Simulation summary

Crystal; Space group; System; Functional; Remark; net magnetization [Bohr magnetons per atom]; lab value
Co2NiIn2; R3m; -; AM05; -; 0.6; -
Sm2O3; C2/m; -; r2SCAN meta-GGA; 4f moments left out; 0.0; -
Sr2CuNiCoFeN4; P1; -; r2SCAN meta-GGA; -; 0.2; -
MnHgSeTe; Cm; -; HISS; -; 0.0; -
Mn2CoAl; F-43m; (110) biaxial strain, ε = -1.5%; HSE06 hybrid DFT; -; 2.0; unstrained Mn2CoAl (F-43m): saturation moment per atom 0.4875 μB (polycrystal, 5 K, SQUID)
V3MoS8; Cm; -; r2SCAN+rVV10; -; 0.2; -
Rh2CoBi; I4/mmm; UUD spin structure; DFT-LDA; -; 0.2; -
CoPt7; I4/mmm; (001) biaxial strain, ε = +1.6%; AM05; -; 0.4; -
PbMn3I8; R-3m; -; r2SCAN+U+rVV10; -; 0.0; -
BaCoO2; Cmme; (010) biaxial strain, ε = -1.5%; DFT (PBEsol); -; 0.0; -
Ti2RuO5; Pmn21; -; r2SCAN+U; -; 0.0; -
Fe4CoNi; C2/m; -; r2SCAN meta-GGA; -; 2.4; -
tetragonal SrTiO3; -; -; r2SCAN+U; -; 0.0; -
SrPuIrO6; P-31c; -; r2SCAN meta-GGA; -; 0.0; -
vaterite LuBO3; C2/c; -; PBE0; -; 0.0; -
NaIrF6; R-3; +3% uniaxial strain along [1-100]; r2SCAN meta-GGA; -; 0.2; -
Sc5TiAl3; P63/mcm; -; r2SCAN meta-GGA; -; 0.0; -
Pd3Ge2O5; Cm; -; r2SCAN meta-GGA; the magnetic order is undecided; 0.1; -
TiMnGe2; Pbam; -; r2SCAN meta-GGA; -; 0.0; -
VFe6Al; P4/mmm; -; r2SCAN meta-GGA; -; 1.6; -
BaPtPbH2; P6_3/mmc; -; r2SCAN meta-GGA; -; 0.1; -
In4PbBi3; I4/mcm; -; r2SCAN+rVV10; -; 0.0; -
Sr4CaYCu4Co2O14; C2/m; -; r2SCAN+U; -; 0.3; -
perovskite MgGeO3; -; -; r2SCAN meta-GGA; -; 0.0; -
FeCo3Ni2; C2/m; (110) surface, 9.6 Å film; r2SCAN meta-GGA; -; 1.6; -
La15YSi24O72; P1; -; r2SCAN meta-GGA; -; 0.0; -
Ti3Pt4Al; Pmma; -; r2SCAN meta-GGA; -; 0.0; -
Nb2FeNi9; P4/mmm; -; r2SCAN meta-GGA; -; 0.4; -
CsCuO; I4/mmm; -; r2SCAN meta-GGA; -; 0.0; -
Co2B; I4/mcm; -; r2SCAN meta-GGA; -; 0.9; saturation moment per atom 0.507 μB (Al2Cu type, bulk magnetic measurements)
SO2; Aea2; -; r2SCAN+rVV10; -; 0.0; -
K2TaBr2Cl4; C2/m; -; r2SCAN+rVV10; -; 0.0; -